Simulation summary

| formula | space group | system | method | result | lab value |
|---|---|---|---|---|---|
| TiZr3N4 | I4/mmm | - | DFT (PBE) | density of states within about 0.2 eV of the Fermi level 0.387 states/eV per atom | - |
| Co$_2$Mn | P-3m1 | - | PW91 | density of states within about 0.2 eV of the Fermi level 1.543 states/eV per atom; mean Fermi velocity 2.868 10⁵ m/s | - |
| Hf4CN3 | Pm-3m | - | DFT (PBE) | density of states within about 0.2 eV of the Fermi level 0.257 states/eV per atom | - |
| hcp Tc | P63/mmc | - | WC | density of states within about 0.2 eV of the Fermi level 0.973 states/eV per atom; mean Fermi velocity 5.181 10⁵ m/s; Drude plasma energy (mean over directions) 8.331 eV; Drude plasma energy (in the basal plane) 7.736 eV; Drude plasma energy (along c) 9.410 eV; resistivity times mean free path, ρλ (mean over directions) 4.784 10⁻¹⁶ Ω m² | - |
| BMn$_2$ | I4/mcm | - | DFT (r2SCAN) | density of states within about 0.2 eV of the Fermi level 0.776 states/eV per atom | - |
| CSnTi$_2$ MAX phase | - | -1% uniaxial strain along [0001] | PW91 | density of states within about 0.2 eV of the Fermi level 0.449 states/eV per atom | - |
| Ag | - | at 10 GPa | PBE+D3(BJ) | density of states within about 0.2 eV of the Fermi level 0.251 states/eV per atom; mean Fermi velocity 14.57 10⁵ m/s; Drude plasma energy (mean over directions) 9.491 eV; resistivity times mean free path, ρλ (mean over directions) 8.046 10⁻¹⁶ Ω m² | Ag (Fm-3m) at ambient pressure: plasma energy 8.9 eV (Drude fit to optical data) |
| NaCl-type BHf | - | - | DFT (r2SCAN) | density of states within about 0.2 eV of the Fermi level 0.518 states/eV per atom; mean Fermi velocity 7.271 10⁵ m/s | - |